DFT results

With r2SCAN meta-GGA, we obtain for ThAuSb in P4/nmm a computed band-gap energy of 0.00 eV.

With r2SCAN meta-GGA, we obtain for monoclinic Hf2TiMoC4 in C2/m, monoclinic (ε_[010] = -1%, uniaxial) a computed band-gap energy of 0.00 eV.

Experimentally, BN (P-6m2) has an optical gap of 6.04 eV (deep-UV cryogenic micro-photoluminescence of the exciton). With HSE06+D3, we obtain for BN in P-6m2 a computed band-gap energy of 5.70 eV.

Calculations on Fr2CeI4Br2 in I4/mmm with HSE06 hybrid DFT yield a computed band-gap energy of 1.78 eV.